Calculated properties

MgxNi1−xS (x = 0.75) [Fm-3m], statistically disordered mixed crystal; r2SCAN; mean abs. μ_spin in Ni spheres: 1.46 μB
monoclinic Cu2SiS3 (010) [Cc], top layer S, then CuSiS; r2SCAN; lowest empty surface level below the bottom of the conduction band: 0.63 eV; mean tensile surface stress (τ_11 + τ_22)/2: 0.9 N/m
K2Sb2TeSe3 [P1], fixed Rb2Sb2TeSe3 cell; HSE06; computed minimum direct band gap: 2.102 eV
MgTa2O6 [Pbcn], Co on Mg's site, in the growth that favours it most; r2SCAN with HSE06 band edges (remark: further charges may be stable); formation energy for E_F in the middle of the band gap: 0.10 eV
BaLaInSe4 [P21/m]; r2SCAN+rVV10; ρ: 5.50 g/cc
BaMn2(P2O7)2 [P-1]; HSE06; computed min. direct gap: 3.27 eV
Cr2Te3 [P63/mmc]; r2SCAN+rVV10; largest local moment: 3.22 μB; saturation magnetization: 0.56 T; magnitude of the spin polarization at the Fermi level: 78 %; energy change from FM to the most stable non-FM ordering: 7.2 meV per magnetic atom [expt.: Cr2Te3 (P-31c): ordered moment 2.1 μB (for Cr, neutron diffraction), net moment 0.8 μB/atom (from magnetisation measurements)]
LaH2I [R-3m], applied [11-20]–[1-100] shear of +1.5%; r2SCAN+D3(BJ); mean nearest-neighbor separation: 2.601 Å; shortest center-to-vertex distance in the H coordination polyhedron: 2.368 Å; d_max from H to its first coordination shell: 2.784 Å